Calculated properties

## Mg2SnS4 (magnesium tin sulfide) [No. 121], biaxial ε_∥ = +1.2%, (100) plane
HSE06 results
lattice parameter c: 10.64 Å
density ρ: 2.720 g cm⁻³
mean nearest-neighbour distance: 2.414 Å
shortest S nearest-neighbour distance: 2.394 Å
longest center-to-vertex distance in the S coordination polyhedron: 2.462 Å
out-of-plane strain ε_⊥ for the (100) orientation: -1.476 %
lab value: unstrained Mg2SnS4 (orthorhombic, Pnma): density = 3.237 g/cm³ (single crystal, calculated from X-ray cell)

## CaNbO3 (calcium niobium oxide) [No. 161], calcium-site silver (Ag_Ca), 1-in-6 replacement
r2SCAN results
remark: doubtful
lattice parameter c: 13.65 Å

## C20H14F4O4 [No. 2]
r2SCAN+D3(BJ) results
lattice parameter c: 10.52 Å
density ρ: 1.580 g cm⁻³
mean nearest-neighbour distance: 1.175 Å
shortest C nearest-neighbour distance: 1.078 Å
longest center-to-vertex distance in the C coordination polyhedron: 1.496 Å

## 1T-stannic sulfide, biaxial ε_∥ = +1.6%, (10-10) plane
HSE06+D3 results
lattice parameter c: 6.174 Å
density ρ: 4.220 g cm⁻³
mean nearest-neighbour distance: 2.545 Å
shortest Sn nearest-neighbour distance: 2.545 Å
longest center-to-vertex distance in the Sn coordination polyhedron: 2.573 Å
out-of-plane strain ε_⊥ for the (10-10) orientation: -0.490 %
lab value: unstrained SnS2 (1T layered, P-3m1): a = 3.65, c = 5.9 Å; unstrained SnS2 (P-3m1): density = 4.5 g/cm³ (288 to 298 K)

## U-Rh-Ga compound URhGa5 [No. 123], +1.6% [100] uniaxial strain
r2SCAN results
lattice parameter c: 6.682 Å
density ρ: 9.185 g cm⁻³
mean nearest-neighbour distance: 2.651 Å
shortest U nearest-neighbour distance: 2.929 Å
longest center-to-vertex distance in the U coordination polyhedron: 3.341 Å
strain averaged over the two transverse directions: -0.311 %
lab value: unstrained URhGa5 (HoGa5Co type, P4/mmm): a = 4.299, c = 6.8 Å

## tungstic oxide (WO3) [No. 113], biaxial ε_∥ = -2.25%, (100) plane
HSE06 results
lattice parameter c: 3.811 Å
density ρ: 7.064 g cm⁻³
longest center-to-vertex distance in the O coordination polyhedron: 2.166 Å
lab value: unstrained WO3 (P21/c): density = 7.16 g/cm³ (specific gravity)

## CsRbSn2O3 (cesium rubidium tin oxide) [No. 166], biaxial ε_∥ = -1.6%, (10-10) plane
HSE06 results
lattice parameter c: 16.07 Å
density ρ: 4.816 g cm⁻³
mean nearest-neighbour distance: 2.349 Å
shortest Sn nearest-neighbour distance: 2.040 Å
longest center-to-vertex distance in the Sn coordination polyhedron: 2.053 Å
out-of-plane strain ε_⊥ for the (10-10) orientation: 0.555 %

## Zr2GaO (zirconium gallium oxide) [No. 8]
r2SCAN results
remark: doubtful: two programs disagree under PBEsol
lattice parameter c: 7.577 Å

## Na2SnGeCl6 [R3], -1.5% uniaxial strain along [1-100]
r2SCAN results
remark: doubtful: two programs disagree under PBEsol
lattice parameter c: 19.74 Å
longest center-to-vertex distance in the Sn coordination polyhedron: 2.571 Å

## ytterbium oxide bromide (YbOBr) [No. 129]
r2SCAN+D3(BJ) results
remark: doubtful
lattice parameter c: 8.399 Å
lab value: c = 8.309 Å (PbFCl type)

## copper(I) chromite (CuCrO2) [No. 166]
r2SCAN results
lattice parameter c: 17.136 Å
lab value: a = 2.967, c = 17.021 Å (mcconnellite, powder, microwave fired, XRD)